First-principles data

PtTe in R-3m, (0001) plane strained biaxially by +1.6%, remaining dimensions unchanged by HSE06+D3(BJ) (remark: without LO-TO splitting) => highest optical phonon frequency at Γ 189 cm^-1; vs experiment: PtTe (R-3m): highest zone-centre phonon = 185.1 cm⁻¹ (film, Raman)
C5GeSi5Sn in P3m1, at 5 GPa by GFN1-xTB (tight binding) (remark: without LO-TO splitting) => highest optical phonon frequency at Γ 865 cm^-1
YCu3Te3 in R-3 by r²SCAN (remark: without LO-TO splitting) => highest optical phonon frequency at Γ 179 cm^-1
Pd6YZn5 in Cmmm by PET-MAD-S 1.6 (machine-learned potential) (remark: without LO-TO splitting) => highest optical phonon frequency at Γ 207 cm^-1
I4K2Pb in C2/m, in the unit cell of Rb2PbI4 by r²SCAN (remark: without LO-TO splitting) => highest optical phonon frequency at Γ 102 cm^-1
Hf2N3Nb2 in I4/mmm by MACE-MPA-0 (machine-learned potential) (remark: without LO-TO splitting) => highest optical phonon frequency at Γ 513 cm^-1
strontium hafnate in Cmcm, -1% isotropic strain within the (001) plane by PBEsol (remark: without LO-TO splitting) => highest optical phonon frequency at Γ 820 cm^-1
ordered GaP0.4As0.4Sb0.2 in I-4m2 by PET-OMat-S (machine-learned potential) (remark: without LO-TO splitting) => highest optical phonon frequency at Γ 334 cm^-1
AuRbSe in Cmcm by PBEsol (remark: without LO-TO splitting) => highest optical phonon frequency at Γ 236 cm^-1
Ti2Ni2SnSb in I-42d by r²SCAN (remark: without LO-TO splitting) => highest optical phonon frequency at Γ 263 cm^-1
NTaV3 in Pm-3m by SevenNet-0 (machine-learned potential) (remark: without LO-TO splitting) => highest optical phonon frequency at Γ 517 cm^-1
barium hexafluorotitanate in R-3m by PBEsol (remark: without LO-TO splitting) => highest optical phonon frequency at Γ 606 cm^-1
Cs4Cd2SnSi in Amm2 by LDA (remark: without LO-TO splitting) => highest optical phonon frequency at Γ 297 cm^-1
Lu2Mn3NiSi4 in C222 by HSE06 (remark: doubtful; without LO-TO splitting) => highest optical phonon frequency at Γ 454 cm^-1
AlAs6In6Sb in R3m by GAM (remark: without LO-TO splitting) => highest optical phonon frequency at Γ 328 cm^-1
Hg3MgSe4 in R3m by PET-OMat-S (machine-learned potential) (remark: without LO-TO splitting) => highest optical phonon frequency at Γ 269 cm^-1
CsIr3Rb2Te6 in Cm by MACE-MPA-0 (machine-learned potential) (remark: without LO-TO splitting) => highest optical phonon frequency at Γ 168 cm^-1
Y4HfRh5 in P4/mmm by PET-OMat-S (machine-learned potential) (remark: without LO-TO splitting) => highest optical phonon frequency at Γ 211 cm^-1
BePb3STe3 in R3m by PBEsol (remark: without LO-TO splitting) => highest optical phonon frequency at Γ 574 cm^-1
Ca2Ir4ZnGa3 in P-4m2 by PBEsol (remark: without LO-TO splitting) => highest optical phonon frequency at Γ 267 cm^-1
ZrTiO4 in I41md by PBEsol (remark: without LO-TO splitting) => highest optical phonon frequency at Γ 787 cm^-1; vs experiment: ZrTiO4 (alloy, Pbcn): highest zone-centre phonon = 799 cm⁻¹ (Raman spectroscopy)
ordered Hg0.5Zn0.5S in P3m1 by PET-OMAD-S (machine-learned potential) (remark: without LO-TO splitting) => highest optical phonon frequency at Γ 324 cm^-1
GeMg3N4Sr in Cm by r2SCANh (remark: without LO-TO splitting) => highest optical phonon frequency at Γ 775 cm^-1
δ-vanadium nitride by r²SCAN (remark: without LO-TO splitting) => highest optical phonon frequency at Γ 456 cm^-1